At the r²SCAN+rVV10 level, tetragonal Cs₃YbBr₆ (cesium ytterbium bromide) (P4₂/m) shows a calculated band gap of 0.42 eV.
At the r²SCAN with HSE06's shift level, Ge₁₈Sb₁₇Se₆₅ glass (at.%) (remark: a learned potential made the glass; this method failed a lab check: Tauc gap, between like materials) shows a calculated Tauc gap of 1.629 eV.
At the r²SCAN level, tetragonal AgAl₃As₂Se₂ (P4̄m2) shows a bulk modulus of 66 GPa.
At the r²SCAN level, monoclinic CoMn₂Se₄ (cobalt manganese selenide) (C2/m) shows a plasma frequency of 3.09 eV, a rms Fermi velocity of 4.37 ×10⁵ m/s, a resistivity times mean free path of 24.4 ×10⁻¹⁶ Ω m², a lowest plasma frequency of 2.87 eV, a highest plasma frequency of 3.49 eV and a resistivity times mean free path along best axis of 19.9 ×10⁻¹⁶ Ω m².
At the HSE06 level, tetragonal HfRu₂P₂ (hafnium ruthenium phosphide) (I4/mmm) shows a bulk modulus of 246 GPa.
At the rev-vdW-DF2 level, trigonal Ti-Nb-Ni-Cu compound TiNbNi₂Cu₂ (P3̄m1) (remark: doubtful: it includes the strain energy of another functional's geometry) shows an energy of formation of -0.15 eV per atom.
At the HSE06 level, rhombohedral Hg₂Li₂PSb (R3m) (-1% uniaxial strain along [1-100]) shows a density of states within about 0.2 eV of the Fermi level of 0.033 states/eV per atom, an energy relative to the unstrained cell of 0.427 meV/atom and a uniaxial stress, positive in tension of -0.625 GPa.
According to HSE06, tetragonal AsB₂P (P4̄m2) has a density of 4.230 g/cm³, a mean distance to the nearest neighbour of 1.994 Å, a mean distance from P to its 4 nearest neighbours of 1.977 Å and a mean distance from As to its 4 nearest neighbours of 2.045 Å.
According to LDA, trigonal RbLiZnF₆ (rubidium lithium zinc fluoride) (P312) (remark: doubtful: the average over energy may be far from the value at the Fermi level itself, and can even change the other way) has a density of states within about 0.2 eV of the Fermi level of 1.232 states/eV per atom.
According to HSE06, orthorhombic K₂PdTe₂ (potassium palladium telluride) (Immm) has a calculated least direct gap of 1.92 eV and a calculated band gap with spin-orbit coupling of 0.78 eV.
According to r²SCAN, V4GaAsN2 (P-6m2) (remark: metallic, and in good metals electrons carry most of the heat) has a bulk over shear modulus of 1.58, a longitudinal sound speed of 6.53 km/s, a transverse sound speed of 3.83 km/s, a mean sound speed of 4.24 km/s, a Debye temperature of 554 K and a minimum lattice thermal conductivity of 1.5 W/(m K).
According to PET-OMAD-S (machine-learned potential), rhombohedral Al₄As₄In₃P₃ (R3m) has a volume of 23.9 Å³ per atom.
According to r²SCAN, monoclinic Sc-Pd-Al compound Sc₂Pd₃Al₉ (C2/c) has an elastic constant (C44) of 72.2 GPa, an elastic constant (C55) of 75.2 GPa, an elastic constant (C66) of 76.9 GPa, an elastic constant (C15) of 4.2 GPa, an elastic constant (C25) of -2.6 GPa and an elastic constant (C35) of 5.2 GPa.
According to r²SCAN with HSE06 band edges, Ni on Ga's site in Bi25GaO39 (P1) (in the growth that favours it most) has a formation energy with Fermi level at valence band top (charge -3) of 9.24 eV.
At the r²SCAN level, CoCN2 (P63/mmc) shows a rms displacement at 298 K (Co, c) of 0.076 Å, a rms displacement at 298 K (Co, perpendicular to c) of 0.083 Å, a rms displacement at 298 K (C, c) of 0.071 Å, a rms displacement at 298 K (C, perpendicular to c) of 0.085 Å, a rms displacement at 298 K (N, c) of 0.073 Å and a rms displacement at 298 K (N, perpendicular to c) of 0.099 Å.
According to SG4, RhSi (Pnma) has a volume of 13.4 Å³ per atom. Experiment gives RhSi (P21/c) a volume of 13.04 Å³/atom (diffraction).